Computed values

compound  symmetry  case  method  result  lab value
AgCrSnCl₆  No. 149  -  r²SCAN+U+rVV10  Cr–Cl nearest-neighbor distance 2.37 Å; Ag–Cl nearest-neighbor distance 2.69 Å; Sn–Cl nearest-neighbor distance 2.83 Å  -
NaSbBr₂Cl₄  No. 84  -  r²SCAN+rVV10  Vzz(Na) 0.37 ×10²¹ V/m²; (Vxx − Vyy)/Vzz at the Na site 0.00; magnitude of CQ(Na) 0.940 MHz; highest zero-field quadrupole resonance frequency of the Na nuclei 0.470 MHz; Vzz(Sb) -3.45 ×10²¹ V/m²; (Vxx − Vyy)/Vzz at the Sb site 0.00  -
FePt2Ni  P4/mmm  +2.25% shear strain between [110] and [001]  r2SCAN  electronic DOS in a window of about ±0.2 eV centered on the Fermi energy 0.574 states/eV per atom; mean Fermi velocity ⟨vF⟩ 4.407 10⁵ m/s; spin polarization ratio near the Fermi energy -52.94 %; maximum atom-resolved spin moment 3.496 μB; energy relative to the unstrained structure 2.686 meV/atom; τ 2.814 GPa  -
CdS  No. 8  -  SevenNet-l3i5 (machine-learned potential)  cell volume per atom 26.2 A^3/atom  CdS (F-43m): volume = 24.81 Å³/atom (diffraction)